Computed values

| Compound | Symmetry | Case | Functional | Remark | Total magnetic moment per atom [Bohr magnetons per atom] | measured |
|---|---|---|---|---|---|---|
| Zr13Co2 | P-1 | - | r2SCAN | - | 0.00 | - |
| CuNi9O10 | P-1 | - | HSE06 | - | 0.05 | - |
| tetragonal KCu6Se2 | P4/mmm | - | r2SCAN | - | 0.00 | - |
| tetragonal Sc5Fe2Bi | P4/mmm | - | r2SCAN | the magnetic order is undecided | 0.21 | - |
| Sc2AsSe | P63/mmc | - | r2SCAN | - | 0.00 | - |
| cubic Au | Pm-3n | - | r²SCAN+rVV10 | - | 0.00 | - |
| monoclinic NaGd2TaO6 | P2_1/c | - | r2SCAN | - | 0.00 | - |
| trigonal ReFeNi | P3m1 | - | r²SCAN+SOC | not the ground state | 1.03 | - |
| tetragonal Zr2Be2In | P4/mbm | - | r2SCAN | - | 0.00 | - |
| La4PdC | C2/c | - | r2SCAN | - | 0.10 | - |
| monoclinic Ti4V2Sn3C3 | C2/c | - | r2SCAN | - | 0.00 | - |
| monoclinic TlIn2NpCl6 | C2/m | - | r²SCAN+U | - | 0.40 | - |
| tetragonal GdLu2Al5O12 | I4_1/acd | - | r²SCAN+rVV10 | the magnetic order is undecided | 0.35 | - |
| MnCu4ZnAl2 | P4/mmm | - | r2SCAN | - | 0.46 | - |
| monoclinic KMn5Cl12 | P2_1/m | - | r²SCAN+U+rVV10 | - | 1.33 | - |
| Pb2O3 | P21/c | - | HSE06 | - | 0.00 | - |
| triclinic Ni2RuSe4 | P-1 | - | r2SCAN | - | 0.00 | - |
| triclinic MnCr2S4 | P-1 | constrained to the MnCr2Se4 lattice | LDA | - | 0.00 | MnCr2S4 (Fd-3m): net moment = 0.176 μB/atom (roughly, in a non-collinear structure of the Yafet–Kittel type, at 1.8 K, by SQUID magnetometry, on a single crystal) |
| monoclinic RaEuAgS3 | C2/m | - | r²SCAN+rVV10 | - | 1.00 | - |
| orthorhombic Ni3Pd2Pt3 | Pmmm | - | r2SCAN | - | 0.56 | - |
| tetragonal Mn2P | P4/nmm | - | LAK | not the ground state | 1.76 | - |
| tetragonal ZnMnAl4Se8 | P-4 | - | r²SCAN+rVV10 | - | 0.00 | - |
| inverse trirutile Cr2WO6 | P42/mnm | - | r²SCAN+U | - | 0.00 | - |
| monoclinic Ga2Ti3O7 | P2_1/m | - | r²SCAN+U | - | 0.00 | - |